Simulation summary

* Na2ThP2 [P-3m1]: r2SCAN computed smallest direct band-gap energy Eg,dir 1.95 eV
* inverse spinel Zn2SnO4 [P4322]: HSE06 computed smallest direct band-gap energy Eg,dir 3.25 eV, computed band gap in the presence of spin-orbit coupling 3.25 eV
* Mg3SnCl8 [R-3m]: HSE06 computed smallest direct band-gap energy Eg,dir 4.47 eV, computed band gap in the presence of spin-orbit coupling 3.92 eV, computed minimum direct band gap with spin-orbit coupling 4.41 eV
* KHgBr2Cl [P21/m]: HSE06 computed smallest direct band-gap energy Eg,dir 3.62 eV, computed band gap in the presence of spin-orbit coupling 3.30 eV, computed minimum direct band gap with spin-orbit coupling 3.55 eV
* Tl2Sr3Br8 [C2/m]: HSE06 computed smallest direct band-gap energy Eg,dir 5.03 eV, computed band gap in the presence of spin-orbit coupling 4.53 eV, computed minimum direct band gap with spin-orbit coupling 4.69 eV
* Ba2Mn2Bi2O [P63/mmc]: HSE06 computed smallest direct band-gap energy Eg,dir 1.49 eV, computed band gap in the presence of spin-orbit coupling 1.00 eV
* layered perovskite Rb2MnF4: r2SCAN+U computed smallest direct band-gap energy Eg,dir 4.01 eV
* rock-salt SrTe [Fm-3m]: HSEsol computed smallest direct band-gap energy Eg,dir 3.16 eV; vs experimental value: smallest direct gap = 3.6 eV (optical spectroscopy)
* NbP2S6 [P1]: HSE06 computed smallest direct band-gap energy Eg,dir 1.31 eV
* rhombohedral CoZrF6: GW (G0W0 from r2SCAN) computed smallest direct band-gap energy Eg,dir 6.24 eV, computed band gap in the presence of spin-orbit coupling 6.18 eV, Z factor at the valence band edge 0.74, quasiparticle weight at the conduction band minimum 0.74
* Li2Zn2S3 [P42/nmc]: HSE06 computed smallest direct band-gap energy Eg,dir 3.63 eV
* BaSm2NiO5 [Immm]: HSE06 (remark: 4f levels left out) computed smallest direct band-gap energy Eg,dir 3.87 eV
* Cs3ICl2 [P-3m1]: HSE06 computed smallest direct band-gap energy Eg,dir 4.99 eV, computed band gap in the presence of spin-orbit coupling 4.66 eV, computed minimum direct band gap with spin-orbit coupling 4.66 eV
* Rb3Cd2SbO6 [C2/m]: HSE06 computed smallest direct band-gap energy Eg,dir 3.42 eV, computed band gap in the presence of spin-orbit coupling 3.24 eV, computed minimum direct band gap with spin-orbit coupling 3.42 eV
* ZnNiSi2O6 [C2/c]: HSE06 computed smallest direct band-gap energy Eg,dir 5.29 eV
* MnMoO3(SeO3)·H2O [P-1]: HSE06 computed smallest direct band-gap energy Eg,dir 2.75 eV
* CuAl3O6 [R-3]: HSE06 computed smallest direct band-gap energy Eg,dir 2.78 eV
* BaSnO3 [P63/mmc]: HSE06 computed smallest direct band-gap energy Eg,dir 3.66 eV, density 6.71 g cm⁻³, decomposition energy (negative if stable) 71 meV atom⁻¹; vs experimental value: BaSnO3 (Pm-3m): smallest direct gap = 3.5 eV (single crystal, onset of direct absorption, approximate, ellipsometry); BaSnO3 (cubic, Pm-3m): density = 7.24 g/cm³ (298 K)
* CrVSe4 [P-6m2]: HSE06 computed smallest direct band-gap energy Eg,dir 0.57 eV
* C11H17ClO3Pd [P-1]: HSE06 computed smallest direct band-gap energy Eg,dir 3.61 eV, computed band gap in the presence of spin-orbit coupling 3.61 eV
* FeO [Fm-3m], on the r2SCAN+U structure: HISS computed smallest direct band-gap energy Eg,dir 4.12 eV
* YMn2GaZr2N6 [Cm]: HSE06 computed smallest direct band-gap energy Eg,dir 3.22 eV, density 5.74 g cm⁻³, decomposition energy (negative if stable) 71 meV atom⁻¹
* K2TbTmO4 [P2/m]: HSE06 (remark: 4f levels left out) computed smallest direct band-gap energy Eg,dir 5.55 eV
* Mg2Zn2Si3As6S [P1]: r2SCANh computed smallest direct band-gap energy Eg,dir 2.63 eV, computed band gap in the presence of spin-orbit coupling 2.33 eV, density 3.98 g cm⁻³, decomposition energy (negative if stable) 36 meV atom⁻¹